DFT results

CSTi$_{2}$ MAX phase, pressure: 10 GPa by PBEsol => lattice constant a 3.115 Å, lattice constant c 10.99 Å, density 5.028 g/cm³, mean distance to the nearest neighbour 2.192 Å, shortest distance from S to its first shell of neighbours 2.436 Å, longest distance from S to its first shell of neighbours 2.436 Å [expt.: CSTi2 (211 MAX phase, P63/mmc) at ambient pressure: density = 4.62 g/cm³; CSTi2 (P63/mmc) at ambient pressure: a = 3.208, c = 11.21 Å (powder, 298 K, synchrotron X-ray diffraction)]
SnSiGe2 (space group P-4m2) by PBE => lattice constant a 4.157 Å, lattice constant c 5.938 Å, density 4.726 g/cm³, mean distance to the nearest neighbour 2.515 Å, mean distance from Ge to its 4 nearest neighbours 2.557 Å
CaF2-type NiSi$_{2}$ by PBEsol => lattice constant a 5.388 Å, density 4.878 g/cm³, mean distance to the nearest neighbour 2.333 Å, shortest distance from Ni to its first shell of neighbours 2.333 Å, longest distance from Ni to its first shell of neighbours 2.333 Å [expt.: a = 5.41 Å (C1 (CaF2 type)), density = 4.86 g/cm³]
GeSi3 (space group P3m1) by PBEsol => lattice constant a 3.861 Å, lattice constant c 19.16 Å
NbSSe, sheet, 2L, parallel, top-layer Se over bottom-layer Nb by PBE+D3(BJ) => lattice constant a 3.364 Å, mean distance to the nearest neighbour 2.509 Å, height between the outermost atoms 9.364 Å, spacing of the two layers' centres 6.116 Å
B2 PtTi, pressure: 9 GPa by PBEsol => lattice constant a 3.098 Å, density 13.57 g/cm³, mean distance to the nearest neighbour 2.683 Å [expt.: PtTi (Pm-3m) at ambient pressure: a = 3.192 Å (diffraction)]
LiZnN (space group F-43m), at 15 GPa by PBEsol => lattice constant a 4.699 Å, density 5.528 g/cm³, mean distance to the nearest neighbour 2.035 Å, shortest distance from Li to its first shell of neighbours 2.035 Å, longest distance from Li to its first shell of neighbours 2.035 Å, change in volume -8.888 % [expt.: LiZnN (antifluorite type, F-43m) at ambient pressure: density = 4.61 g/cm³; LiZnN (fluorite type, F-43m) at ambient pressure: a = 4.877 Å]
Ca$_{2}$N$_{2}$Zn (space group I4/mmm, #139) by r2SCAN => lattice constant a 3.578 Å, lattice constant c 12.56 Å, density 3.586 g/cm³, mean distance to the nearest neighbour 2.059 Å [expt.: a = 3.583, c = 12.658 Å (powder X-ray diffraction)]
Ga$_{3}$InS$_{2}$Se$_{2}$ (space group P3m1, #156) by PBE+D3(BJ) => lattice constant a 3.750 Å, lattice constant c 15.88 Å
B3 BeSe, uniaxial [111] strain of +1.5% by PBEsol => lattice constant a 5.152 Å, density 4.274 g/cm³, mean distance to the nearest neighbour 2.226 Å, shortest distance from Be to its first shell of neighbours 2.226 Å, longest distance from Be to its first shell of neighbours 2.245 Å, mean transverse strain -0.246 % [expt.: unstrained BeSe (F-43m): density = 4.32 g/cm³; unstrained BeSe (zincblende, F-43m): a = 5.11 Å]
matlockite-type SrFCl (space group P4/nmm) by PBEsol => lattice constant a 4.092 Å, lattice constant c 6.916 Å, density 4.075 g/cm³, mean distance to the nearest neighbour 2.669 Å [expt.: a = 4.126 Å (PbFCl type)]
vacancy-ordered double perovskite Br$_{6}$Rb$_{2}$Sn by PBEsol => lattice constant a 10.63 Å, density 4.256 g/cm³, mean distance to the nearest neighbour 2.870 Å [expt.: a = 10.577 Å (single crystal, 101 K, single-crystal X-ray diffraction)]